Simulation summary

When Ni₃Co [P4/mmm, no. 123] is calculated with r2SCAN, the volume dependence of the magnetic moment, ∂ln m/∂ln V is 0.62.
We ran HSE06+D3(BJ) on Ti3PtS4Se2Te2 [P1] (on the lattice of Sn3PtS4Se2Te2) (remark: doubtful: this method may have relaxed the cell to another structure than the given one) and found that its theoretical bandgap energy is 0.75 eV.
When NiFe₂Mn [I4/mmm, no. 139] is calculated with r2SCAN, the density of states at the Fermi level is 0.64 per eV per atom.
We ran r2SCAN+rVV10 on CuSbS₃ [R3̄, no. 148] and found that its K0 is 45 GPa.
We ran r2SCAN with HSE06 band edges on fluorine incorporated on the oxygen sublattice (F_{O}) in Mo₄ThRb₄O₁₆ [C2/c, no. 15] (8f site at (0.18, 0.29, 0.08), most favorable growth conditions for the defect) and found that its formation energy (charge +1, Fermi level at VBM) is -2.59 eV, its formation energy (charge 0, Fermi level at VBM) is 1.55 eV and its formation energy (charge -1, Fermi level at VBM) is 6.78 eV.
When Pt₂RhCr [I4̄m2, no. 119] is calculated with r2SCAN, the formation enthalpy is -0.26 eV per atom.
When TiNbNi [Fmmm] is calculated with r2SCAN, the interband contribution to ε2 at 0.5 eV is 118, the interband contribution to ε2 at 0.75 eV is 75, the interband contribution to ε2 at 1 eV is 56, the interband contribution to ε2 at 1.25 eV is 52, the interband contribution to ε2 at 1.5 eV is 41 and the interband contribution to ε2 at 2 eV is 28.
As measured, MgCaGe (Pnma) has b = 4.42, c = 8.34 Å (on the paper's own axes). We ran r2SCAN on MgCaGe [Pnma, no. 62] and found that its lattice parameter a is 7.497 Å, its b-axis lattice constant is 4.439 Å and its c-axis lattice parameter is 8.335 Å.
When ZrMnO₃ [P6₃cm, no. 185] is calculated with r2SCAN+U, the E_VBM − E_VBM(opposite spin) is 0.14 eV and the opposite-spin conduction band edge above the CBM is 0.05 eV.
We ran HSE06 on Gd2HgPtAl8Ge4 [C2/m] and found that its net magnetic moment μ is 0.89 Bohr magnetons per atom.
When Zr₂GeSeS₄ [Pnma, no. 62] is calculated with r2SCAN, the volume per atom is 25.5 Å³ per atom.
When chlorine incorporated on the oxygen sublattice (Cl_{O}) in alpha-PbO [P4/nmm, no. 129] is calculated with r2SCAN+rVV10 with HSE06 band edges (remark: further charges may be stable), the unpaired-electron count n_unp at a net charge of +1 is 0.00 and the unpaired-electron count n_unp at a net charge of 0 is 1.
When carbon incorporated on the nitrogen sublattice (C_{N}) in TaMg₂N₃ [C2/m, no. 12] (Wyckoff 4i, x = 0.23, y = 0, z = 0.74, growth conditions giving the defect its lowest formation energy) is calculated with r2SCAN with HSE06 band edges (remark: further charges may be stable), the formation energy (charge 0, Fermi level at VBM) is 2.39 eV and the formation energy (charge -1, Fermi level at VBM) is 2.61 eV.
We ran PET-OMAD-S (machine-learned potential) on Al₅Zn₃Sr₂ [P4̄m2, no. 115] (under biaxial strain of +3% in the (110) plane) and found that its ΔE vs. the undeformed cell is 11.76 meV/atom and its mean in-plane stress σ∥ (positive = tensile) is 2.920 GPa.
We ran HSE06 on LaPdF6 [Fm-3m] and found that its largest unsigned sphere-projected magnetic moment among palladium sites is 0.63 μ_B.
We ran r2SCAN with spin–orbit coupling on holes in marcasite-type RuSb2 [Pnnm] (remark: The undoped crystal's own electrons and holes change the coefficient by 10 μV/K or more up to 10¹⁸ per cm³ at 300 K, up to 10²⁰ at 600 K and up to 10²⁰ at 900 K, and the second set's often at heavier doping and lower temperature too. Those values hang on the gap, and on giving electrons and holes the same relaxation time. HSE06 gives these bands a gap of 0.52 eV) and found that its thermoelectric power (TEP) at 600 K with doping of 1e+18 per cubic centimetre is 91 uV/K, its thermoelectric power (TEP) at 600 K with doping of 1e+19 per cubic centimetre is 166 uV/K, its thermoelectric power (TEP) at 600 K with doping of 1e+20 per cubic centimetre is 243 uV/K and its thermoelectric power (TEP) at 600 K with doping of 1e+21 per cubic centimetre is 130 uV/K.